Computed values

Task: estimate the r²SCAN with the coupling to phonons result for YZr2N3 (I4/mmm) (spin-orbit: if heavy).
Answer: Sommerfeld coefficient γ in r2SCAN, with any correction for spin-orbit coupling 6.79 mJ/(mol K²)

Q: What does DFT-r2SCAN give for Mn1 Pd2 Sc3 (Pmmm)?
A: The quadrupole coupling size (Pd) is 47.8 MHz and the highest NQR line (Pd) is 14.3 MHz.

Q: What does LDA+SOC give for the (110) surface of Mo1 W6 (C2/m) (8.7 Å film)?
A: The work function is 4.86 eV.

Q: What does DFT-r2SCAN give for the (131) surface of Gd1 Ge3 Ni1 (Cmmm) (top layer NiGe3, then 2 Gd)?
A: The moment within spheres of topmost atoms (Gd) is 7.08 μB.

Q: What does DFT-r2SCAN give for Ge13 P3 Si16 (P1)?
A: The mean Bader charge (Ge) is -0.13 e, the mean Bader charge (Si) is 0.33 e and the mean Bader charge (P) is -1.20 e.

Task: estimate the PET-MAD-S 1.6 (machine-learned potential) result for Ba2Bi3 (C2/m).
Answer: highest zone-centre vibration of the computed cell 104.0 cm⁻¹

Q: What does DFT-r2SCAN give for the Al 2p level in D023 zirconium trialuminide (reference: aluminium, in space group 225)?
A: The binding energy from the Fermi level is 72.38 eV, the binding energy shift is -0.32 eV, the initial state part of the shift is -0.50 eV and the screening part of the shift is 0.18 eV.

Q: What does r²SCAN+U give for dorallcharite (TlFe3(SO4)2(OH)6)?
A: The elastic constant (C11) is 137 GPa, the elastic constant (C12) is 39.9 GPa, the elastic constant (C13) is 22.2 GPa, the elastic constant (C33) is 56.2 GPa, the elastic constant (C44) is 28.3 GPa and the elastic constant (C14) is 2.2 GPa.

Q: What does DFT-r2SCAN give for Cu1 Ge6 Ho2 (Amm2)?
A: The interband ε2 (3 eV) is 16 and the interband ε2 (5 eV) is 8.6.

Task: estimate the DFT-PBEsol result for Au1 Pd2 Sr4 (R3m) (R3m order with 75% unlike pairs).
Answer: energy of formation -0.49 eV per atom

Task: estimate the DFT-r2SCAN result for Hf3Si2 on Cd2SeTe(001).
Answer: interface energy -0.0584 J/m²

Task: estimate the PBEsol+SOC result for La3 N6 Ta2 (I4/mmm).
Answer: phonon energy below which half of the resistivity at 77 K lies 12 meV

Q: What does DFT-r2SCAN give for Ag1 Al2 Pr1 (R-3m)?
A: The permittivity at 633 nm (ε1) is 4.4 and the permittivity at 633 nm (ε2) is 22.

Task: estimate the DFT-r2SCAN result for the 193Ir Mössbauer effect in Ba1 Ir2 P2 (C2/c).
Answer: isomer shift against Ir metal (Ir) 0.11 mm/s

Task: estimate the r²SCAN+rVV10 result for K2 Ni1 O2 (I4/mmm).
Answer: volume 19.2 Å³ per atom
In the lab, it shows a volume of 20.06 Å³/atom (diffraction).

Task: estimate the DFT-r2SCAN result for Fe1 Pd1 Rh1 V1 (P4mm).
Answer: volume 13.7 Å³ per atom

Task: estimate the HSE06+SOC result for free holes in Ga4 O7 Sr1 (Pmn21).
Answer: highest power factor over relaxation time (300 K) 12 ×10¹⁰ W/(m K² s), highest power factor over relaxation time (600 K) 14 ×10¹⁰ W/(m K² s) and highest power factor over relaxation time (900 K) 15 ×10¹⁰ W/(m K² s)

Task: estimate the r²SCAN+U result for Hf1 O4 V1 (P2/c) (at 300 K).
Answer: lattice thermal conductivity (a) 9.2 W/(m K), lattice thermal conductivity (b) 5.9 W/(m K) and lattice thermal conductivity (c) 9.3 W/(m K)

Task: estimate the DFT-r2SCAN result for α-BaZn2As2 (Pnma).
Answer: net moment 0.00 μB per atom

Q: What does DFT-r2SCAN give for As1 Bi1 Hf4 P2 (P-6m2)?
A: The electron phonon coupling lambda is 0.19, the three lowest branches share of lambda is 17 %, the superconducting temperature is 0.00 K, the superconducting temperature anisotropic is 0.00 K, the Sommerfeld coefficient with phonon enhancement is 5.0 mJ/(K² mol of formula units) and the states of both spins at Fermi level is 0.22 per eV per atom.

Q: What does r²SCAN+U give for Cr1 Gd1 O6 Se1 (P-31c)?
A: The mean Bader basin volume (Gd) is 14.9 Å³, the mean Bader basin volume (Cr) is 7.6 Å³, the mean Bader basin volume (Se) is 6.2 Å³ and the mean Bader basin volume (O) is 12.8 Å³.

Q: What does r²SCAN+rVV10 give for Rb2SnCl6 (Fm-3m)?
A: The elastic constant (C11) is 27.2 GPa, the elastic constant (C12) is 13.7 GPa and the elastic constant (C44) is 12.9 GPa.

Task: estimate the r²SCAN+rVV10 result for P2/c MgWO4(11-1) on P63mc CdSe(10-10).
Answer: work of separation 0.448 J/m², shortest distance across 2.43 Å and interface dipole -0.0385 eV

Task: estimate the DFT-r2SCAN result for In7 La1 Pt2 (I4/mmm).
Answer: unscreened plasma energy of free electrons 5.11 eV, least unscreened plasma energy over polarisations 4.01 eV, lowest plasmon 12.13 eV, plasmonic quality −ε1/ε2 at 633 nm 0.50, sunlight absorbed by an opaque piece 35 % and daylight through a 10 nm film 25 %

Q: What does DFT-r2SCAN give for Ba1 Mg2 Pd3 (P6/mmm)?
A: The unscreened plasma energy of free electrons is 4.68 eV, the least unscreened plasma energy over polarisations is 3.61 eV, the lowest plasmon is 7.19 eV, the plasmonic quality −ε1/ε2 at 633 nm is 0.47, the sunlight absorbed by an opaque piece is 37 % and the daylight through a 10 nm film is 32 %.

Task: estimate the r²SCAN+U result for Eu2ScSbO6 (Fm-3m).
Answer: mean spins with what they induce (Eu) 6.99 μB

Q: What does DFT-r2SCAN give for As2 Hf1 Mg1 (R-3m)?
A: The colour CIELAB (L*) is 73, the colour CIELAB (a*) is 5, the colour CIELAB (b*) is 20 and the colour CIELAB (C*) is 21.

Q: What does r²SCAN with HSE06 band edges give for Sc vacancy in Ni2Sc2O7 (Fd-3m)?
A: The unpaired electrons (charge +3) is 6, the unpaired electrons (charge +2) is 5, the unpaired electrons (charge +1) is 4, the unpaired electrons (charge 0) is 3, the unpaired electrons (charge -1) is 2 and the unpaired electrons (charge -2) is 1.

Q: What does DFT-r2SCAN give for Ir3 Rh2 S8 (C2/m)?
A: The mean interband ε2 from 800 to 2500 nm is 17.

Task: estimate the DFT-r2SCAN result for Bi incorporated on the Sn sublattice (Bi_Sn) (3-fold site) in Ge4 Se1 Sn2 Te5 (P3m1) (1 in 6).
Answer: calculated gap between filled and empty levels 0.000 eV

Task: estimate the DFT-r2SCAN result for Ga2 Mn1 Ni1 (P4/mmm).
Answer: net moment 0.76 μB per atom

Q: What does DFT-HSE06 give for a random solid solution of YAs0.5V0.5O4 (I41/amd)?
A: The calculated band gap with spin-orbit coupling is 4.99 eV and the calculated gap bowing is 1.24 eV.